Calculated properties

Within DFT-r2SCAN, La2Ni3RhSi4 in P-4m2 is found to have an incompressibility of 133 GPa.

YRhGa in Pnma was studied in DFT-r2SCAN, where its √⟨u_a²⟩ of Y at 298 K equals 0.093 angstrom, its b-axis RMS displacement of Y at 298 K equals 0.096 angstrom, its rms displacement of Y along c at 298 K equals 0.086 angstrom, its √⟨u_a²⟩ of Rh at 298 K equals 0.103 angstrom, its b-axis RMS displacement of Rh at 298 K equals 0.092 angstrom and its rms displacement of Rh along c at 298 K equals 0.090 angstrom.

Within DFT-r2SCAN, Ag6AuIn in P-6m2 is found to have a L* value of 94, an a* of 0.00, a yellowness (b*) of 9 and a CIELAB chroma C* of 9.

Within r2SCAN+rVV10 with HSE06 band edges, the Cs vacancy in CsCdAsSe3 in P2_1/c (remark: further charges may be stable) is found to have an unpaired electron number in the q = 0 state of 1 and an unpaired electron number in the q = -1 state of 0.00.

Pd2AuIn4 in C2/m (+4.5% shear strain between [010] and [001]) was studied in BLYP, where its density of states N(E) averaged over approximately EF ± 0.2 eV equals 0.429 states/eV per atom, its elastic strain energy equals 2.583 meV/atom and its shear stress component equals 0.767 GPa.

Within LAK, Ca3NiMnO6 in R-3c (-3.6% biaxial strain in the (11-20) plane) (remark: not the ground state) is found to have a maximum spin magnetic moment on a single atom of 2.723 μ_B. As measured, unstrained Ca3NiMnO6 (R-3c) has an ordered moment of 2.2 μB (for Mn, neutron powder diffraction).

Within DFT-r2SCAN, Mg2CrRh5B2 in P4/mbm is found to have a Bader volume averaged over Mg sites of 5.3 Å^3, a Bader volume averaged over Cr sites of 10.5 Å^3, a Bader volume averaged over Rh sites of 18.5 Å^3 and a Bader volume averaged over B sites of 7.2 Å^3.

Within DFT-HSE06, BaZrN2 in P4/nmm is found to have a theoretical band-gap energy of 2.1 eV. As measured, BaZrN2 (P4/nmm) has a band gap of 1.97 eV (polycrystal, optical absorption edge).

Within DFT-r2SCAN, Ni9In2Sb in P4/mmm is found to have a modulus of rigidity (G) of 84.5 GPa, an elastic modulus (E) of 219 GPa, a Poisson ratio (ν) of 0.30, a volumetric mass density of 9.67 g/cm³, a bulk modulus under hydrostatic loading of 178 GPa and a universal anisotropic index of 0.36.

SrSi2-type barium silicide (+1% uniaxial deformation along [001]) was studied in DFT-HSE06, where its theoretical band-gap energy equals 0.3 eV. In experiments on unstrained BaSi2 (orthorhombic, BaSi2 type, Pnma), the band gap is 1.3 eV (300 K, indirect; one of two listed values).

Within a model fitted to full electron-phonon transport (PBEsol, on bands fitted to HSE06's), silicon(IV) sulfide in P4_2/nmc is found to have a peak directionally averaged thermoelectric power factor for holes, predicted by a model fit to full matrix elements of 15 μW/(cm K²).

ZrTiRh in P4/nmm was studied in DFT-HSE06, where its density of states N(E) averaged over approximately EF ± 0.2 eV equals 0.370 states/eV per atom, its Voigt–Reuss–Hill shear modulus equals 71.11 GPa, its Young's modulus E in the Hill approximation equals 186.1 GPa, its elastic tensor component C11 equals 275.9 GPa, its elastic tensor component C12 equals 95.13 GPa and its elastic tensor component C13 equals 128.3 GPa.

Within GW (G0W0 from r2SCAN), Sr5Nb4O15 in P-3c1 is found to have a theoretical minimum vertical gap between the valence and conduction bands of 4.81 eV, a quasiparticle weight at the valence band maximum of 0.75, a quasiparticle renormalization factor Z at the CBM of 0.79, a bandgap calculated with spin–orbit coupling (SOC) of 4.76 eV and a theoretical smallest direct gap including spin–orbit coupling (SOC) of 4.79 eV. In the lab, it shows a band gap of 4.04 eV (powder, diffuse reflectance onset) and an optical gap of 4.04 eV (at an unstated temperature, from the onset of diffuse reflectance, on a powder).

Within r2SCAN+rVV10, elemental phosphorus in R-3m is found to have an exfoliation energy normalised by in-plane area of 12.6 meV/Å², an E_exfol/atom of 65 meV/atom, an exfoliation energy without layer relaxation of 31.2 meV/Å² and a monolayer ionization potential of 6.42 eV.

Within revTPSS, marcasite FeTe2 in Pnnm is found to have a net magnetic moment μ of 0.0 Bohr magnetons per atom.

Y2MnSe4 in Fd-3m (at 600 K) was studied in r2SCAN+rVV10, where its κ_lat equals 2.2 W/(m·K), its monoisotopic lattice thermal conductivity equals 2.2 W/(m·K), its lattice contribution to the thermal conductivity with 100 nm grains equals 1.5 W/(m·K), its lattice component of thermal diffusivity equals 1.5 mm²/s, its isochoric volumetric heat capacity equals 1.50 MJ/(m³ K) and its heat-capacity-weighted anharmonic phonon linewidth as a percentage of frequency equals 3.1.

Within DFT-r2SCAN, MoPd4Ag in Pmmm is found to have an elastic constant C11 of 322 GPa, an elastic constant C12 of 156 GPa, an elastic constant C13 of 97.0 GPa, an elastic constant C22 of 257 GPa, an elastic constant C23 of 147 GPa and an elastic constant C33 of 286 GPa.

Within r2SCAN+U, BiMnO4 in I4_1/a is found to have a 2p orbital population per O atom (occupied states) of 4.9 and an occupied O 2p band center relative to the valence band maximum of -3.39 eV.

Within HSE06 with spin-orbit coupling where it matters, over all directions, CuGa3As2Te2 in P-4m2 is found to have a CBM effective mass of 0.11 m_0.

La2Co2SnC in Immm was studied in DFT-r2SCAN, where its 5s orbital population per Sn atom (occupied states) equals 1.3, its centroid of the occupied Sn 5s PDOS (EF = 0) equals -8.07 eV, its 5p orbital population per Sn atom (occupied states) equals 3.1, its centroid of the occupied Sn 5p PDOS (EF = 0) equals -2.69 eV, its 2p orbital population per C atom (occupied states) equals 3.2 and its centroid of the occupied C 2p PDOS (EF = 0) equals -3.77 eV.

Within r2SCAN+rVV10 shifted to the HSE06 gap, SrEuI2F2 in P4mm is found to have a refractive index in the long-wavelength limit of 1.84, an electronic contribution to the dielectric constant of 3.40, an index of refraction at 589 nm of 1.88, a birefringence in the long-wavelength limit of 0.061, a birefringence Δn at 589 nm of 0.067 and an Abbe number Vd of 31.

Within r2SCAN with HSE06 band edges, the O vacancy in Ba2YHO3 in P4/nmm (multiplicity 2, Wyckoff letter c, fractional position 0.25, 0.25, 0.92) (remark: further charges may be stable) is found to have a ZPL energy for hole capture by the +1 charge state of 2.90 eV, a lattice reorganization energy λ (h⁺ capture, initial q = +1) of 1.16 eV, an average phonon energy for hole capture in charge state +1 of 43 meV, a lower bound on the Huang–Rhys factor S for hole capture in charge state +1 of 27.3, a classical NMP hole-capture barrier (initial charge state +1) of 0.65 eV and an emission peak energy for radiative hole capture in charge state +1 of 1.74 eV.

Bi2MgS4 in C2/m was studied in r2SCAN shifted to the HSE06 gap + spin-orbit coupling, where its refractive index in the long-wavelength limit equals 3.04, its electronic contribution to the dielectric constant equals 9.25, its index of refraction at 589 nm equals 3.68, its birefringence in the long-wavelength limit equals 0.213, its birefringence Δn at 589 nm equals 0.412 and its direct optical absorption onset E_onset at 1 μm⁻¹ equals 1.91 eV.

Na2UNp2S6 in C2/m was studied in r2SCAN+rVV10 shifted to the HSE06 gap, where its refractive index along the b axis at 589 nm equals 2.19, its refractive index approximately perpendicular to (001) at a wavelength of 589 nm equals 2.27 and its RI at 589 nm (vibration direction 3° from a) equals 3.34.

Within DFT-PBEsol, caesium manganese bromide in P6_3/mmc (under biaxial strain of -1% in the (0001) plane) (remark: not the ground state) is found to have a maximum spin magnetic moment on a single atom of 4.369 μ_B, a magnetocrystalline anisotropy energy E_MCA (positive favors an easy axis) of -0.028 meV/atom, a magnetocrystalline anisotropy constant K (K > 0 for an easy axis) of -0.143 MJ/m³, an orbital moment of the most magnetic element of 0.012 μ_B, an elastic strain energy of 0.821 meV/atom and a half-trace of the in-plane stress tensor (compression negative) of -0.383 GPa. As measured, unstrained CsMnBr3 (P63/mmc) has an ordered moment of 3.3 μB (for Mn, extrapolated to 0 K, by neutron scattering).

Sr2RhO4 in I41/acd (at 300 K) was studied in DFT-r2SCAN, where its median free path ℓ of the phonons that carry heat equals 24 nm, its median heat-carrier speed equals 2.8 km/s and its τ_median of heat-conducting phonons equals 7.2 ps.

Within DFT-r2SCAN, a (111)-oriented V3Fe surface in Pm-3n (3 V termination above Fe and, on the other side, Fe termination above 3 V) is found to have an avg. surface energy γs of 2.92 J/m2 and an azimuthally averaged mean surface stress (tensile > 0) of 1.8 N/m.

Within DFT-r2SCAN, barium dimolybdate in P-1 is found to have a theoretical band-gap energy of 3.5 eV.

Within DFT-r2SCAN, Sr2V2O7 in P-1 (at 600 K) is found to have a κ_lat of 1.2 W/(m·K), a monoisotopic lattice thermal conductivity of 1.2 W/(m·K), a lattice contribution to the thermal conductivity with 100 nm grains of 1.1 W/(m·K), a lattice component of thermal diffusivity of 0.45 mm²/s, an isochoric volumetric heat capacity of 2.64 MJ/(m³ K) and a heat-capacity-weighted anharmonic phonon linewidth as a percentage of frequency of 7.9.

The Ba vacancy in hexagonal perovskite Ba3MgSb2O9 (4f position, fractional coordinates 1/3, 2/3, 0.09, growth conditions that best promote this defect) was studied in r2SCAN with HSE06 band edges, where its formation energy in the +2 charge state with the Fermi level at the valence band maximum equals 4.48 eV, its formation energy in the -1 charge state with the Fermi level at the valence band maximum equals 5.09 eV and its formation energy in the -2 charge state with the Fermi level at the valence band maximum equals 6.23 eV.

Ru2PtGa3 in Cmmm was studied in DFT-r2SCAN, where its L* value equals 74, its a* equals -2, its yellowness (b*) equals 3 and its CIELAB chroma C* equals 3.

Be2TeO5 in C2/c was studied in DFT-HSE06, where its theoretical minimum vertical gap between the valence and conduction bands equals 4.65 eV and its bandgap calculated with spin–orbit coupling (SOC) equals 4.55 eV.